Computed values

- Be-doped (10^18.2 cm⁻³) GaP alloyed with 30% GaAs and grown at 750 °C with an anion share of 0.4: VASP (PBEsol) (remark: an upper limit) log10 of the compensating charge density in cm⁻³ 12
- YGaN2 (P3m1), -2.25% biaxial strain in the (11-20) plane: GGA-PBEsol unit cell dimension a 3.485 Å, c 5.327 Å, crystallographic density Dx 5.402 g/cm³, ⟨dNN⟩ 2.000 Å, shortest N–neighbor distance in the first coordination shell 1.905 Å, distance from nitrogen to the furthest atom in its first coordination sphere 2.295 Å
- Sr₂Cd₃P (#164): r2SCAN meta-GGA average volume per atom 30.4 Å^3/atom
- Be₂PO₂F₅ (#8): GGA-PBE crystallographic density Dx 1.16 g/cm³, decomposition energy ΔEd (compound minus competing phases) 41 meV per atom, atomisation energy per atom 5.12 eV atom⁻¹
- MnNiBi (#216): r2SCAN meta-GGA highest magnetic moment on any atom 4.02 Bohr magnetons, magnetisation μ0M 0.87 T, magnitude of the spin polarisation of the Fermi-level density of states 40 %, lowest energy among non-FM spin configurations, referenced to FM 131 meV per magnetic atom
- SrAl₂ZrO₆ (#155): GGA-PBEsol electron effective mass 1.79 m0
- BiScTe₃ (#12): r2SCAN+rVV10 average volume per atom 32.8 Å^3/atom
- Bi2Al5Se8Br5 (P3m1): r2SCAN+rVV10 heat of formation -0.92 eV atom⁻¹
- Lu (P63/mmc): DFT-LDA average volume per atom 26.0 Å^3/atom [experiment: volume = 29.69 Å³/atom (diffraction)]
- CaF₂·6H₂O (#150): an optimally tuned hybrid computed E_gap 10.51 eV
- WC-type molybdenum phosphide: vdW-DF-C09 average volume per atom 14.4 Å^3/atom [experiment: volume = 14.35 Å³/atom (diffraction)]
- Fe₆AlAsN₂(100) slab (#121), 5.2 Å thick layer: GGA-PBE DOS within ~0.2 eV of EF 0.975 states/eV per atom, spin polarization near the Fermi level -54.52 %, maximum atom-resolved spin moment 1.972 Bohr magnetons
- MgBe₂Nb₂S₆ (#6): r2SCAN meta-GGA crystallographic density Dx 3.78 g/cm³, decomposition energy ΔEd (compound minus competing phases) 18 meV per atom, atomisation energy per atom 4.97 eV atom⁻¹
- Zn₃NSb (#221): GGA-PBEsol crystallographic density Dx 7.321 g/cm³, ⟨dNN⟩ 2.286 Å, unit cell dimension a 4.223 Å, average Zn-site bond length (2 nearest neighbors) 2.111 Å
- AgHg₂TaF₆ (#162): r2SCAN+rVV10 crystallographic density Dx 8.49 g/cm³, decomposition energy ΔEd (compound minus competing phases) 17 meV per atom, atomisation energy per atom 4.20 eV atom⁻¹, total density of states (TDOS) at EF 0.08 per eV per atom
- Ba6Rh7Pt3In2 (P-3m1): the learned potential PET-MAD, at its own relaxed structure and not DFT's mean atomic volume of the MLFF-optimized structure 21.80 Å^3/atom, formation energy ΔEf with structures relaxed and evaluated by a machine-learned interatomic potential -0.434 eV atom⁻¹, formation energy with respect to competing phases, with relaxations and energies from the same ML interatomic potential 92 meV per atom